Simulation summary

At the r2SCAN level, CdBO2(OH) in P2_1/c shows a hole effective mass at 20° from [101] of 1.4 m_0, a b-axis hole mass m_h,b of 1.6 m_0 and a valence-band hole effective mass at an angle of 24° to a of 17 m_0.

According to PBEsol+DMFT, a neutral Fe vacancy in K2FeO6I in Fm-3m (40-atom cell) (remark: not the ground state) has a max. long-lived d moment (PM state) of 4.083 Bohr magnetons and a maximum short-time (τ = 0) d-shell moment of 4.198 Bohr magnetons.

According to r2SCAN, SrPdPt2Si2 in P-3m1 has a theoretical band gap with SOC of 0.00 eV.

At the MS2 level, ZrTi2Fe2Cu in I4mm shows an average DOS within approximately ±0.4 eV of the Fermi level of 0.620 states/eV per atom.

According to r2SCAN, Ba2Zn2P2O in C2/m (at 300 K) has a lattice thermal conductivity along the a axis within a single 100 nm grain of 1.9 W/(m·K), a b-axis lattice thermal conductivity of a single 100 nm grain of 2.6 W/(m·K) and a lattice thermal conductivity along the c axis within a single 100 nm grain of 1.6 W/(m·K).

According to r2SCAN, Fe2Pd6Zn in Fmmm has a magnetization M of 0.00 μ_B/atom.

According to AK13, zirconium molybdate in P-3m1 has a theoretical band gap of 3.70 eV.

At the r2SCAN+rVV10 with HSE06 band edges level, a cobalt disulfide (100) contact to cobalt aluminate (100) (remark: this method failed a lab check: a barrier's change between two metals on one substrate) shows a Schottky barrier Φ_n of 2.80 eV and a Schottky barrier Φ_p of 2.29 eV.

At the r2SCAN level, BiPtTe in P2_13 shows a median phonon energy weighted by contribution to the resistivity at 77 K of 8.1 meV.

At the r2SCAN level, MgPtIn4 in I4/mcm shows a B_0 of 72 GPa.

At the the RPA on a reaction (on r2SCAN's orbitals) level, Cu3TiSe4 in P-43m shows a RPA average voltage vs. Li down to 0.05 V of 1.64 V.

At the r2SCAN+rVV10 level, Tl2Au2P2Se6 in C2/m shows a V_zz at the Tl nucleus of 3.49 ×10²¹ V/m², a Tl-site field-gradient asymmetry parameter of 0.86, a V_zz at the P nucleus of -1.07 ×10²¹ V/m² and a P-site field-gradient asymmetry parameter of 0.04.

According to mBEEF, the (001) surface of RbI3 in Pnma (14.7 Å film) has a surface electron affinity (EA) of 4.17 eV.

At the r2SCAN level, Sc3GaAlN5 in R3m (-1.5% uniaxial strain along [0001]) shows a total energy per atom referenced to zero strain of 2.519 meV atom⁻¹ and a uniaxial stress (+ tensile, − compressive) of -4.100 GPa.

According to r2SCAN, L21 Ni2TiIn has a formation enthalpy of -0.37 eV per atom. In experiments on it, the formation enthalpy is -114 kJ/mol (298 K, direct reaction calorimetry).

At the r2SCAN level, Mo3Pd in Pm-3n shows a V/N of 15.4 Å3/atom.

According to r2SCAN, a (10-12) slab of BiRhGeO6 in P-31c (top layer 2 O, then 2 O and RhGe) has a m_loc of the uppermost Rh sites of 0.29 Bohr magnetons.

At the r2SCAN level, PaOS in P4/nmm shows a V/N of 16.5 Å3/atom.

At the r2SCAN+rVV10 level, Tl3Er3PaS8 in R-3m shows a net magnetic moment excluding 4f moments of 0.00 μB per formula unit.

According to HSE06 with spin–orbit coupling, the In0.75Ga0.25As0.8125Sb0.1875–In0.25Al0.4375Ga0.3125Sb heterointerface on a (110) GaSb substrate has a ΔE_c (second layer relative to the first layer) of 1.173 eV, a ΔE_v (first layer relative to the second layer) of -0.347 eV, a theoretical bandgap of the first layer of 0.093 eV and a theoretical bandgap of the second layer of 0.919 eV.

According to PBEsol+DMFT, L12 MnNi3 (+2% uniaxial strain along [001]) has a max. long-lived d moment (PM state) of 3.453 Bohr magnetons and a maximum short-time (τ = 0) d-shell moment of 3.631 Bohr magnetons.

According to PBEsol with spin–orbit coupling, ThRuSi3 in I4mm has a TCR at 300 K of 0.39 % per K, an electrical resistivity at 77 K of 3.9 μΩ·cm, an electrical resistivity ρ at 300 K of a 8 nm wire oriented along the most favourable of the three axes of 41 μΩ·cm, a current-weighted electron mean free path at 300 K of 7.0 nm, a transport relaxation time τ_tr (Drude model, 300 K) of 13 fs and a Wiedemann–Franz electronic thermal conductivity at 300 K of 24 W/(m·K).

According to r2SCAN+rVV10, Y3GaTe2 in Immm has a C_abs/V of a small sphere in water (400–700 nm) of 17 μm²/μm³ and a C_abs/V of a small sphere in water (700–1350 nm) of 8.4 μm²/μm³.

According to SCAN, TaNb5P6 in Amm2 (-1% biaxial strain in the (100) plane) has an average DOS within approximately ±0.4 eV of the Fermi level of 0.268 states/eV per atom.

According to rVV10, BiSb3P4Se4 in P1 (remark: doubtful) has a direction-averaged hole mass m_h (harmonic mean) of 0.588 m_0.

According to r2SCAN, CsCl-type LiAg in Pm-3m has a minimum Li–Ag interatomic distance of 2.72 Å.

At the HSE06 level, Ho on the Ca site in paralstonite barium calcium carbonate (remark: 4f levels left out) shows a trap level E_t − E_v (−/+) of 4.17 eV and a trap depth E_c − E_t (−/+) of 1.93 eV.

According to r2SCAN+rVV10, a-Si-Al-Ba-O-N (cation ratio Si:Al:Ba = 82:10:8, N/(N+O) = 0.69) (remark: a learned potential made the glass) has a clamped-ion relative permittivity of 3.58 and an ε_static of 8.95.

According to r2SCAN+rVV10, Mo2Te3Se in P-6m2 (remark: without LO-TO splitting) has a highest Γ-point phonon frequency of 334 cm^-1.

According to HSE06, Y3GaO6 in R3 has a theoretical E_g (direct) of 6.001 eV. When Y3GaO6 (Cmc21) is measured, the band gap is 5.49 eV (powder, UV-visible absorption).

According to r2SCAN+U, LiAg2CuCl6 in P1 has a V/N of 21.9 Å3/atom.

At the HSE06 with spin–orbit coupling level, holes in C4H14CdCl4N2 in P21/c shows a S (300 K, doping 1e+18 cm⁻³) of 713 μV K⁻¹, a S (300 K, doping 1e+19 cm⁻³) of 514 μV K⁻¹, a S (300 K, doping 1e+20 cm⁻³) of 318 μV K⁻¹ and a S (300 K, doping 1e+21 cm⁻³) of 127 μV K⁻¹.